Experiment gives BaZn2Si2O7 (Cmc21) a volume of 13.93 Å³/atom (diffraction). BaZn2Si2O7 (Cmcm) was studied in r2SCAN, where its V/N equals 14.0 A^3/atom.

rhombohedral Li4Fe3CrO8 (#166) was studied in r2SCAN+U, where its V/N equals 9.0 A^3/atom.

Within HSE06, tetragonal HgHfF6 (#84) is found to have a V/N of 13.1 A^3/atom.

Measurements on Rb2Sn2O3 (R-3m) find a volume of 23.07 Å³/atom (diffraction). Within r2SCAN+rVV10, monoclinic Rb2Sn2O3 (#15) is found to have a V/N of 22.6 A^3/atom.